First-principles data

Formula  Symmetry  System  Method  Volume [Å³/atom]  experiment
ReO3-type calcium zirconium hexafluoride  -  -  r2SCAN  19.4  -
GaYI<sub>4</sub>  C2/m, monoclinic  -  r²SCAN+rVV10  39.9  -
Bi<sub>5</sub>AuBa<sub>8</sub>  I-4, tetragonal  -  r²SCAN+rVV10  41.9  -
Ta5Pt  Cmmm  -  HSEsol  17.0  -
CoFe<sub>3</sub>  Cmmm, orthorhombic  -  r2SCAN  11.5  -
Ca3Zn2Ga3  Cmcm  -  r2SCAN  22.1  -
HgNa<sub>2</sub>SiO<sub>4</sub>  I-42m, tetragonal  -  r2SCAN  13.8  -
La3RhZn  C2/m  -  r2SCAN  28.1  -
C<sub>23</sub>H<sub>12</sub>F<sub>3</sub>NO<sub>6</sub>S<sub>4</sub>  P-1, triclinic  at p = 2 GPa  rVV10  10.0  C23H12F3NO6S4 (P-1) at ambient pressure: volume = 12.19 Å³/atom (300 K, diffraction)
AlTa7N8  Fm-3m  -  r2SCAN  10.4  -
sodium hexafluoroarsenate(V)  Fm-3m, cubic  -  r2SCAN  16.1  -
ZnCd<sub>3</sub>Se<sub>3</sub>Te  Cm, monoclinic  uniaxial [100] strain of +1.5%  r2SCAN  28.9  -
Al<sub>4</sub>Rh<sub>2</sub>Fe  I4/mmm, tetragonal  -  r²SCAN-L  14.2  -
Sn<sub>2</sub>MgPb<sub>2</sub>Te<sub>5</sub>  R-3m, rhombohedral  -  PET-OMat-S (machine-learned potential)  32.7  -
Al<sub>2</sub>In<sub>2</sub>PAs<sub>3</sub>  P-4m2, tetragonal  (110) biaxial strain, ε = -1%  r²SCAN+D4  24.4  -
Ge<sub>3</sub>InO  Cmcm, orthorhombic  -  PBEsol  17.9  -